Calculated properties

hybrid DFT (HSE06) run on Na2MgCo3O8 [C2/m] finished: calculated Eg = 2.84 eV
DSH run on orthorhombic ZnSiN2 [Pna21] (remark: doubtful: differences from other cells or methods may come from unequal k-meshes, smearings or other settings) finished: calculated Eg = 5.55 eV
hybrid DFT (HSE06) run on beta-TeI [C2/m] finished: calculated Eg = 1.33 eV [observed: band gap 0.78 eV (β, single crystal, thermal gap from conductivity, electrical conductivity vs temperature)]
hybrid DFT (HSE06) run on alpha-NaMnO2 finished: calculated Eg = 3.64 eV
DFT (LDA) run on CoPd2 [Cmcm], spins 90° spiral finished: calculated Eg = 0.00 eV
r2SCAN+rVV10 run on ordered In0.5Al0.5Sb0.5As0.5 [R3m] finished: calculated Eg = 0.45 eV
hybrid DFT (HSE06) run on InGa2P2Sb [Imm2], -0.75% uniaxial strain along [010] finished: calculated Eg = 0.85 eV
hybrid DFT (HSE06) run on La2GeI2 [R-3m] finished: calculated Eg = 0.70 eV
hybrid DFT (HSE06) run on CoSnPb [P4/mbm], 1 + 1 superlattice finished: calculated Eg = 0.00 eV
hybrid DFT (HSE06) run on C6H4Cl2CoN2 [Pnma] finished: calculated Eg = 3.60 eV
PBEsol+SOC run on CoPt7 [Fm-3m] finished: calculated Eg = 0.00 eV
hybrid DFT (HSE06) run on Na2AcNpCl8 [P2/m] finished: calculated Eg = 3.69 eV
DD-r2SCANH run on COTe [R3m] finished: calculated Eg = 5.52 eV
r2SCAN+rVV10 run on C6H6ClNO2 [P21/m] finished: calculated Eg = 2.75 eV
hybrid DFT (HSE06) run on CrSeS [P21/m] finished: calculated Eg = 0.00 eV
hybrid DFT (HSE06) run on Rb3Tl2Br5 [C2/m] finished: calculated Eg = 4.17 eV
DFT (r2SCAN) run on Rb3Se2S [P-62m] finished: calculated Eg = 1.25 eV
mBJ run on ordered Ba0.5Sr0.5Cl2 [P4/mmm], +2.4% biaxial strain in the (110) plane, other dimensions held finished: calculated Eg = 6.96 eV
DFT (LDA) run on C6Cl4O2 [P21/c], +4.5% biaxial strain in the (001) plane, other dimensions held finished: calculated Eg = 1.58 eV
hybrid DFT (HSE06) run on CsRb3P2O7 [C2/m] finished: calculated Eg = 6.25 eV
DFT (r2SCAN) run on Ce3PdPt2Sn3 [P-62m] finished: calculated Eg = 0.00 eV
hybrid DFT (HSE06) run on LaPtGa2, (001) film, about 9 Å thick (on the ordered crystal's own axes), with In for the outermost Ga finished: calculated Eg = 0.00 eV
hybrid DFT (HSE06) run on KTaO2 [P63/mmc] finished: calculated Eg = 2.04 eV
r2SCANh run on PbZn3Se2Te2 [Pmm2] finished: calculated Eg = 1.40 eV
r2SCAN+rVV10 run on K3Se3Cl [Amm2] finished: calculated Eg = 1.09 eV
DFT-PBEsol run on CGe2Si5 [Pmm2] finished: calculated Eg = 0.00 eV
DFT (r2SCAN) run on H6SiC3ONF5 [Pnma] finished: calculated Eg = 6.38 eV
DFT (LDA) run on TaTe2H [R3m] finished: calculated Eg = 1.05 eV
hybrid DFT (HSE06) run on α-GeSe [Pnma], +3% biaxial strain in the (001) plane finished: calculated Eg = 1.28 eV [observed: unstrained GeSe (Pnma): band gap 1.0 eV (single crystal, optical absorption)]
hybrid DFT (HSE06) run on (001) Ca4IrCu surface [C2/c], 5.3 Å film finished: calculated Eg = 0.00 eV
hybrid DFT (HSE06) run on CaCuPt2O6 [Cmmm] finished: calculated Eg = 2.02 eV
r2SCAN+rVV10 run on Sn2P2Se6 [Pc] finished: calculated Eg = 1.63 eV [observed: band gap 2.0 eV (77 K)]